According to GW (G0W0@PBE), Rb2PtH6 in Fm-3m (on the lattice of Cs2PtH6) has a computed lowest direct band-gap energy E$_{dir}$ of 6.607 eV. According to GGA-PBE, GeSiC2 in P-4m2 has an E$_{form}$ of 0.1 eV/atom. At the r²SCAN level, Ag$_2$Ca in I4/mmm, no. 139 shows a volume per atom of 22 Å^3/atom. In experiments on Ag2Ca (Imma), the volume is 23.05 Å³/atom (diffraction). At the optB86b-vdW level, LuInS2 in R-3m shows a magnetic moment of 0.0 Bohr magnetons per atom. According to GGA-PBEsol, ordered ZnS$_{0.5}$Se$_{0.5}$ in P$\bar{4}$m2, no. 115 has a lattice parameter a of 3.883 Å, a c-axis length of 5.490 Å, a theoretical density of 4.851 g/cm3, a ⟨d$_{NN}$⟩ of 2.357 Å, a shortest S–neighbor distance in the first coordination shell of 2.336 Å and a longest S bond length in the first coordination shell of 2.336 Å. At the HSE06@PBE level, InAlN2 in P3m1 (-1.5% biaxial strain in the (0001) plane) shows a computed lowest direct band-gap energy E$_{dir}$ of 2.099 eV. As measured, Al0.5In0.5N (alloy, wurtzite, P63mc) has an optical gap of 2.56 eV (film, sputtered on sapphire, degenerate n-type 10^20-10^21 cm-3, Burstein-Moss shifted). At the r²SCAN level, AlNaSi$_2$S$_6$ in P3$_2$, no. 145 shows a volume per atom of 23 Å^3/atom. At the anisotropic Eliashberg theory in PBEsol level, La$_2$N in R$\bar{3}$m, no. 166 shows a superconducting critical temperature T$_c$ (anisotropic Migdal–Eliashberg) of 2.0 K. According to r²SCAN, PaZnSbO$_6$ in P312, no. 149 has a magnetic moment of 0.0 Bohr magnetons per atom. At the r2SCAN with spin-orbit coupling level, GaSeBr in P3m1 shows a r²SCAN band gap including spin–orbit coupling of 1.84 eV. According to GGA-PBEsol, B4 magnesium selenide (at p = 4.5 GPa) (remark: without LO-TO splitting) has a highest-frequency Γ mode without LO–TO splitting of 317 cm⁻¹. According to PBE+D3(BJ), GaIn$_2$Te$_4$ in P3m1, no. 156 has a DOS near E$_F$ (about ±0.2 eV) of 0.470 states/eV per atom. At the PBEsol+DMFT at 600 K with U = 7.2 eV, paramagnetic level, infinite-layer FeSrO$_2$ (u: 7.2, double counting: following, kelvin: 600) shows a band gap of the paramagnetic state from DMFT of 1.1 eV, a maximum persistent local magnetic moment along one axis in the paramagnetic state (DMFT) of 3.8 μ_B and a maximum instantaneous local moment along a single axis (DMFT) of 3.85 μ_B. At the MS2 level, cubic lithium antimonide (under biaxial strain of -1.6% in the (001) plane) shows an electron band mass of 0.36 m0. According to r²SCAN, Pd$_2$Th in I4/mmm, no. 139 has an E$_{form}$ of -0.9 eV/atom. According to r2SCAN+rVV10, NaLiZnBr4 in I-4 has an orientation-averaged dn/dp of 55.46 10⁻³ per GPa, a maximum acousto-optical figure of merit n⁶p²/(ρv³) for longitudinal sound waves of 73.73 10⁻¹⁵ s³/kg and a Brillouin figure (n⁷p²/ρv)_max of 457.8 10⁻⁹ m² s/kg.